At the PET-OMAD-S (machine-learned potential) level, NaCl-type SrSe shows a mean linear thermal expansion coefficient at 300 K of 18.03 10⁻⁶/K, a mean Grüneisen parameter at 300 K of 1.669, a heat capacity at constant pressure at 300 K of 49.86 J/(mol K) and an entropy at 298.15 K of 82.30 J/(mol K). According to PET-OMAD-S (machine-learned potential), KZnP (P63/mmc) has an entropy at 298.15 K of 106.17 J/(mol K). At the PBEsol, harmonic level, K2PtO (P4/mmm) shows a ratio of the lowest phonon gap's upper edge to its lower (1 if there is no gap) by PBEsol of 1.25, a zero-point energy by PBEsol of 30.3 meV per atom, a vibrational entropy at 298 K by PBEsol of 167.6 J/(mol K) and a harmonic heat capacity at 298 K by PBEsol of 92.0 J/(mol K). According to PBEsol, harmonic, at constant volume, RbAc2CuTeSe3 (Cmcm) has a harmonic heat capacity at 298 K by PBEsol of 195.2 J/(mol K). According to PET-OMAD-S (machine-learned potential), L12 LaSn3 (Pm-3m) has a lowest optical phonon at the zone centre (negative if imaginary) of 49.95 cm⁻¹, a mean linear thermal expansion coefficient at 300 K of 16.75 10⁻⁶/K, a mean Grüneisen parameter at 300 K of 1.915, a heat capacity at constant pressure at 300 K of 101.12 J/(mol K) and an entropy at 298.15 K of 198.20 J/(mol K). Experimentally, it has a linear thermal expansion coefficient of 18.8 10⁻⁶/K (293 K). At the PET-OMAD-S (machine-learned potential) level, V3W (Fm-3m) shows a mean linear thermal expansion coefficient at 300 K of 7.697 10⁻⁶/K, a mean Grüneisen parameter at 300 K of 1.602, a heat capacity at constant pressure at 300 K of 93.68 J/(mol K) and an entropy at 298.15 K of 120.20 J/(mol K). According to PBEsol, harmonic, LiNi3O4 (Cmmm) has a ratio of the lowest phonon gap's upper edge to its lower (1 if there is no gap) by PBEsol of 1, a zero-point energy by PBEsol of 56.8 meV per atom, a vibrational entropy at 298 K by PBEsol of 156.0 J/(mol K) and a harmonic heat capacity at 298 K by PBEsol of 164.8 J/(mol K). At the GGA-PBEsol level, hexagonal NbB2 shows an entropy at 298.15 K of 39.09 J/(mol K). Experimentally, NbB2 (P6/mmm) has a standard entropy of 39 J/(mol K) (298 K). At the GGA-PBEsol level, NbIr2Al (P4/mmm) shows a lowest optical phonon at the zone centre (negative if imaginary) of 106.3 cm⁻¹, a mean linear thermal expansion coefficient at 300 K of 7.004 10⁻⁶/K, a mean Grüneisen parameter at 300 K of 2.115, a heat capacity at constant pressure at 300 K of 94.36 J/(mol K) and an entropy at 298.15 K of 123.64 J/(mol K). According to GGA-PBEsol, O3-NaTiO2 (R-3m) has a lowest optical phonon at the zone centre (negative if imaginary) of 191.4 cm⁻¹, a mean linear thermal expansion coefficient at 300 K of 13.29 10⁻⁶/K, a thermal expansion coefficient across the c axis at 300 K of 11.77 10⁻⁶/K, a thermal expansion coefficient along the c axis at 300 K of 16.34 10⁻⁶/K, a mean Grüneisen parameter at 300 K of 1.612 and a heat capacity at constant pressure at 300 K of 84.28 J/(mol K). At the a learned potential, harmonic, at constant volume, on a structure that the potential relaxed and DFT didn't level, RbKZrO3 (C2/m) shows a harmonic heat capacity at 298 K by a learned potential of 126.0 J/(mol K). According to a learned potential, quasi-harmonic to first order, at constant pressure, on a structure that the potential relaxed and DFT didn't, Zr5Ir3N (P63/mcm) has a heat capacity at constant pressure at 300 K by a learned potential of 209.7 J/(mol K). According to a learned potential, harmonic, on a structure that the potential relaxed and DFT didn't, La2IClO6 (P21212) (element: I) has a ratio of the lowest phonon gap's upper edge to its lower (1 if there is no gap) by a learned potential of 1.13, a zero-point energy by a learned potential of 63.2 meV per atom, a vibrational entropy at 298 K by a learned potential of 226 J/(mol K) and a mean frequency of I's vibrations by a learned potential of 289 cm⁻¹. According to a learned potential, harmonic, at constant volume, on a structure that the potential relaxed and DFT didn't, Na2CuSn14As2 (F-43m) (element: Na) has a harmonic heat capacity at 298 K by a learned potential of 458 J/(mol K). At the PBEsol, harmonic level, LuPd2Ge2 (I4/mmm) (element: Ge) shows a ratio of the lowest phonon gap's upper edge to its lower (1 if there is no gap) by PBEsol of 1.24, a zero-point energy by PBEsol of 25.5 meV per atom, a vibrational entropy at 298 K by PBEsol of 199.0 J/(mol K), a mean frequency of Ge's vibrations by PBEsol of 182 cm⁻¹, a mean force constant of Ge by PBEsol of 165 N/m and a root-mean-square displacement of Ge along one axis at 0 K by PBEsol of 0.042 Å. At the PBEsol, quasi-harmonic to first order, at constant pressure, with the electrons' part, if any level, zinc-blende GaAs (F-43m) shows a heat capacity at constant pressure at 300 K by PBEsol of 46.8 J/(mol K). In the lab, it shows a heat capacity of 46.2 J/(mol K) (298.15 K, evaluated compilation).